Simulation summary

| Formula | Space group | System | Theory | Remark | Result | experiment |
|---|---|---|---|---|---|---|
| thallium calcium uranium selenide Tl3Ca2USe6 | C2/m | - | r2SCAN+rVV10 | - | formation enthalpy -1.38 eV atom⁻¹ | - |
| LaxY1−xInO3 (x = 0.5)/PbHfxTi1−xO3 (x = 0.75) interface (substrate: La0.5Y0.5InO3(001)) | - | - | a dielectric-dependent hybrid+SOC | this method failed a lab check: barrier for electrons | conduction band step from La0.5Y0.5InO3 to PbHf0.75Ti0.25O3 -0.906 eV | - |
| lanthanum nickel tin silicide LaNiSnSi | Cmcm | - | r²SCAN | - | elastic shear modulus 49.0 GPa; E-modulus 125 GPa; Poisson's coefficient ν 0.27; mass per unit volume 6.87 g cm⁻³; B 90.5 GPa; universal anisotropy index A^U 0.25 | - |
| Sr-In compound Sr3In11 | Immm | - | r²SCAN | - | unscreened free-carrier plasma energy ħω_p 4.35 eV; lowest bare plasma energy over all polarisations 3.99 eV; lowest plasmon excitation energy 11.01 eV; Q_LSP (−ε′/ε″) at 633 nm 0.29; solar absorptance of an opaque sample 31 %; luminous transmittance of a 10 nm thick film 16 % | - |
| AgAlTeSe | I212121 | at 300 K | r2SCAN+rVV10 | - | median heat-carrier MFP 5.7 nm; median phonon group velocity (heat-carrying modes) 1.3 km/s; median lifetime of heat-carrying phonons 4.9 ps | - |
| β-PbO | Pbcm | - | GW (G₀W₀@r2SCAN) | - | calculated smallest direct gap 3.52 eV; QP weight at the VBM 0.75; Z(CBM) 0.81; calculated band gap including spin-orbit coupling 3.08 eV; calculated lowest direct energy gap with spin–orbit effects 3.42 eV | band gap 2.67 eV (orthorhombic, 300 K, indirect); PbO (P4/nmm): smallest direct gap 2.84 eV (300 K, optical absorption) |
| Mg-Zr-Sn compound MgZr6Sn | P-6m2 | - | r²SCAN | - | elastic shear modulus 46.9 GPa; E-modulus 121 GPa; Poisson's coefficient ν 0.29; mass per unit volume 6.39 g cm⁻³; B 94.5 GPa; universal anisotropy index A^U 0.07 | - |
| Ag2Zr(SeO3)2F2 | Cmce | Al substituting for Zr (Al_Zr) | r2SCAN with HSE06 band edges | further charges may be stable | ZPL energy for electron capture by the 0 charge state 2.58 eV; reorganization energy for electron capture by the q = 0 defect 0.89 eV; mean phonon energy Eph for capture of an electron by the 0 charge state 52 meV; classical energy barrier to non-radiative electron capture by the defect in charge state 0 0.81 eV; luminescence peak if a centre of charge 0 captures an electron radiatively 1.69 eV; free-to-bound emission linewidth at room temperature (electron capture in charge state 0) 0.58 eV | - |
| Y-Sc-Al compound YSc2Al2 | Cmcm | - | r²SCAN | - | absorption cross section per particle volume (C_abs/V) for a small sphere immersed in water, 400 to 700 nm 14 μm²/μm³; absorption cross section per particle volume (C_abs/V) for a small sphere immersed in water, 700 to 1350 nm 3.8 μm²/μm³ | - |
| NaClF | I4/mmm | - | GGA-PBEsol | - | formation enthalpy -1.78 eV atom⁻¹ | - |
| NaAgSe | P4/nmm | - | r²SCAN | - | bulk elastic modulus 40 GPa | - |
| KV(SO4)2 | R-3 | - | r2SCAN+U | - | average QTAIM atomic volume of K 20.5 Å3; average QTAIM atomic volume of V 7.9 Å3; average QTAIM atomic volume of S 3.5 Å3; average QTAIM atomic volume of O 15.3 Å3 | - |
| Ru (0001) coating on X1 oxyorthosilicate-type La2SiO5 (100) | - | - | r2SCAN+rVV10 with HSE06 band edges | - | Schottky barrier to the conduction band 2.68 eV | - |
| La-Ag-Ga compound La2AgGa | Fm-3m | - | r²SCAN | - | closest La–Ag contact distance 3.30 Å; closest La–Ga contact distance 3.30 Å | - |
| rubidium aluminum antimonide Rb6AlSb3 | P21/m | Si substituting for Al (Si_Al), on 1 of 4 sublattice sites | HISS | - | calculated largest Eg near the Fermi energy 0.753 eV; largest local magnetic moment (spin contribution) 0.029 μB | - |
| B-tantalum pentoxide | - | Mo substituting for Ta (Mo_Ta) | HSE06 | - | emission FWHM at room temperature for hole capture in charge state 0 0.72 eV | - |
| Au2O(SeO3)2 | Pba2 | 300 K | r2SCAN+rVV10 | - | third-order anharmonic force in classically sampled thermal configurations as a percent of the harmonic force 14; percentage share of four-phonon interactions in the scattering of heat-conducting phonons 12; wave-like tunneling share of κL in percent 7 | - |
| trigonal Te | P3121 | I on Te's site, in the growth that favours it most | r2SCAN+rVV10 with HSE06 band edges | further charges may be stable | defect formation energy of the +1 charge state for EF at the valence band edge 1.11 eV; defect formation energy of the 0 charge state for EF at the valence band edge 1.72 eV; defect formation energy of the -1 charge state for EF at the valence band edge 2.61 eV | - |
| Ga6AlP6As | R3m | at 1 GPa | HSE06 | - | a-axis lattice constant 3.870 Å; lattice parameter c 66.36 Å; mass per unit volume 4.086 g cm⁻³; average distance from each atom to its closest neighbor 2.363 Å; distance from phosphorus to the closest atom in its first coordination shell 2.354 Å; distance from P to its farthest first-shell neighbor 2.366 Å | - |
| Ru-Pt compound RuPt5 | P4/mmm | (1 1 0) surface, 7.7 Å thick layer | HSE06 | - | calculated band gap 0.00 eV | - |
| ZnSeO4 | Cmcm | - | r²SCAN | - | Fröhlich coupling constant α for electrons 2.15; electron polaron binding energy 106 meV; m*_pol (electron) 0.59 m_e; hole polaron coupling constant (Froehlich alpha) 4.66; hole-polaron binding energy Eb 238 meV; effective mass of the hole polaron 7.3 m_e | - |
| Ca-Y-Pt compound CaYPt2 | Pmn21 | - | r²SCAN | - | unscreened free-carrier plasma energy ħω_p 3.47 eV; lowest plasmon excitation energy 10.05 eV; solar absorptance of an opaque sample 48 %; luminous transmittance of a 10 nm thick film 28 %; spectral width of the indefinite-permittivity range 0.00 eV; average interband ε₂ between 800 and 2500 nm 24 | - |
| titanium vanadium nitride Ti3VN4 | Pm-3m | 300 K | r²SCAN | - | frequency at which the normalised accumulated lattice thermal conductivity reaches 50% 149 1/cm; frequency at which the normalised accumulated lattice thermal conductivity reaches 90% 198 1/cm | - |
| TiS2 | P63/mmc | (0001) surface, ending in S over Ti, from the bulk band edges | r2SCAN+rVV10 | - | surface ionisation energy 6.08 eV | - |
| GeTe2 | C2/c | - | r2SCAN+rVV10 | - | Fermi-level density of states 0.083 per eV per atom | - |
| strontium yttrium ruthenate | Fm-3m | - | r²SCAN | - | Sr-site Vzz 0.053 ×10²¹ V/m²; asymmetry parameter η of the Sr EFG tensor 0.00; size of the Sr NMR quadrupolar coupling CQ 0.392 MHz; highest zero-field quadrupole resonance frequency of the Sr nuclei 0.065 MHz; Y-site Vzz -0.177 ×10²¹ V/m²; asymmetry parameter η of the Y EFG tensor 0.00 | - |
| Ca3PbS4 | Pmmm | - | r²SCAN | - | formation enthalpy -2.00 eV atom⁻¹ | - |
| rubidium palladium uranium sulfide Rb2Pd2US4 | C2/m | - | HSE06 | - | calculated smallest direct gap 0.29 eV | - |
| calcium palladium oxide CaPdO2 | C2/m | - | r²SCAN | - | volume 13.1 Å3/atom | - |
| Rb2Ca2Si3O9 | Pc | - | r²SCAN | - | average Rb Bader charge 0.87 e; average Ca Bader charge 1.62 e; average Si Bader charge 3.31 e; average O Bader charge -1.66 e | - |
| R-3m RbLuO2 (10-14) on a C2/c MgGeO3 (11-1) substrate | - | - | r2SCAN+rVV10 | - | work of interfacial separation 1.78 J/m²; shortest interfacial contact distance 1.79 Å; interface dipole Δ -3.31 eV | - |
| Sn(SO4)2·2H2O | P21/c | - | r2SCAN+rVV10 | - | average QTAIM atomic volume of Sn 9.7 Å3; average QTAIM atomic volume of H 1.3 Å3; average QTAIM atomic volume of S 3.5 Å3; average QTAIM atomic volume of O 15.7 Å3 | - |